crystal	space group	system	theory	remark	result	measured
clinohedrite (CaZnSiO4·H2O)	-	(010) face	DFT (r2SCAN)	-	surface ionization energy 5.7 eV	-
tetragonal Rb2PoBr6	No. 87	-	DFT (r2SCAN)	-	volume 37 Å³ per atom	-
La3Zn2Ga	Cmmm	-	DFT (r2SCAN)	-	bulk modulus 49 GPa	-
Tl3CaCu2F9	P-3m1	-	DFT (r2SCAN)	-	sizes of spin moments (with spin-orbit coupling, Cu) 0.77 μB; net spin moment (with spin-orbit coupling) 1.99 μB per formula unit	-
Ca6Mg2Ir	Fm-3m	-	DFT (r2SCAN)	-	interband ε2 (3 eV) 3.6; interband ε2 (5 eV) 2.9	-
CdSiAsP	I212121	-	DFT (r2SCAN)	-	powder d 82.2 pm/V; largest d with pump and harmonic polarised alike 112 pm/V; Miller ratio 0.098 pm/V	-
orthorhombic Cs(NH3)NH2	No. 62	p-type carriers	r2SCAN + spin-orbit coupling	The holes are so heavy that they may hop rather than move in bands, which the calculation assumes	Seebeck coefficient at 600 K (doping 1e+18 per cm³) 807 μV/K; Seebeck coefficient at 600 K (doping 1e+19 per cm³) 608 μV/K; Seebeck coefficient at 600 K (doping 1e+20 per cm³) 409 μV/K; Seebeck coefficient at 600 K (doping 1e+21 per cm³) 205 μV/K	-
CdS (100) [F-43m] on CdSe (100) [F-43m], fit 4	-	-	r2SCAN+rVV10 with HSE06 band edges	-	valence offset (film less substrate) -0.51 eV	-
La3ScSn2	Immm	-	DFT (r2SCAN)	-	permittivity at 633 nm (ε1) 0.16; permittivity at 633 nm (ε2) 16	-
triclinic C4H14N2O16Se6Zn2	No. 2	-	r2SCAN+rVV10	-	quadrupole coupling size (Zn) 5.55 MHz; highest NQR line (Zn) 1.59 MHz	-
B1 BaO	-	+0.5% (001) biaxial strain	DFT (r2SCAN)	doubtful: two programs disagree under PBEsol; without LO-TO splitting	highest zone-center phonon frequency 117 cm⁻¹	unstrained BaO (Fm-3m): highest zone-centre phonon 146 cm⁻¹ (infrared TO mode)
quartz-type BAsO4	No. 152	CB electrons	r2SCAN + spin-orbit coupling	-	highest power factor over relaxation time (300 K) 3.1 ×10¹⁰ W/(m K² s); highest power factor over relaxation time (600 K) 8.5 ×10¹⁰ W/(m K² s); highest power factor over relaxation time (900 K) 14 ×10¹⁰ W/(m K² s)	-
K2LiGaF6	Fm-3m	Li on Ga's site, in the growth that favours it most	r2SCAN with HSE06 band edges	further charges may be stable	formation energy with Fermi level in mid gap -1.51 eV	-
cubic Sr6SnO8	No. 225	-	r2SCAN + spin-orbit coupling	-	valence spin splitting 0.00 meV; valence spin splitting coefficient α 0.00 eV Å; conduction spin splitting 0.00 meV; conduction spin splitting coefficient α 0.00 eV Å	-
wurtzite GaN	No. 186	complex of B on the Ga site and S on the N site (B_Ga–S_N)	DFT (r2SCAN)	-	binding energy (positive if they attract) (B_Ga(0) + S_N(+1) → B_Ga–S_N(+1)) 0.77 eV	-
rhombohedral Ca2AgN	No. 160	-	DFT (r2SCAN)	-	interband ε2 (3 eV) 8.1; interband ε2 (5 eV) 2.6	-
tetragonal Ba5PdSe4	No. 139	-	r2SCAN+rVV10	-	hole mass (in the ab plane) 0.19 m_e	-
V2RuPd	P4/nmm	(001) surface	DFT (r2SCAN)	-	adsorption energy of whole H2O in r2SCAN -0.32 eV	-
orthorhombic VOF	No. 62	-	r2SCAN+U	-	electron mass (along a) 1.1 m_e; electron mass (along c) 4.5 m_e; electron mass (along b) 11 m_e	-
rhombohedral LiTaO3	-	Ni_i diffusion, q = 0	RPA+ on HSE06's orbitals	this method missed its lab check	migration barrier (within the (0 0 1) plane) 0.61 eV	-
tetragonal Ba2TiRuO6	No. 139	Sr on the Ba site (Sr_Ba), 1 in every 6 substituted	DFT (r2SCAN)	-	substitution energy -0.1 eV	-
orthorhombic LiSi2N3	No. 36	-	PBE0	-	net magnetic moment 0.0 μB per atom	-
triclinic C14H16N2O8Zn	No. 2	-	r2SCAN+rVV10	-	hole mass (at 9° from [01−1]) 0.45 m_e; hole mass (at 25° from b) 4.6 m_e; hole mass (at 3° from the normal to the bc plane) 40 m_e	-
cubic K2NaCrCl6	No. 225	-	r2SCAN+U+rVV10	-	energy above hull 16 meV/atom; density 2.45 g/cm³	-